| compound | space group | system | lab value | functional | result |
|---|---|---|---|---|---|
| Na2SeO3 | P2_1/c | - | volume = 14.03 Å³/atom (293 K, diffraction) | r2SCAN | V/N 14 Å^3/atom |
| CsSbS2 | P2_1/c | 121Sb Mössbauer spectrum | - | r2SCAN+rVV10 | isomer shift (IS) at the Sb site relative to InSb -4.07 mm/s; signed quadrupole coupling constant (QCC) of Sb 12.46 mm/s; Vzz at the Sb nucleus -28.4 ×10²¹ V/m²; asymmetry parameter of the electric field gradient at Sb 0.64 |
| ZrTi3N | Pm-3m | - | - | r2SCAN | λ_dip (reflectance) 740 nm; dip reflectivity R_dip 53 % |
| AgAl(S1−xSex)2 (x = 0.75) | I-42d | random alloy | - | r2SCAN | average Ag–S bond length 2.57 Å; average Ag–Se bond length 2.67 Å; average Al–S bond length 2.27 Å; average Al–Se bond length 2.39 Å |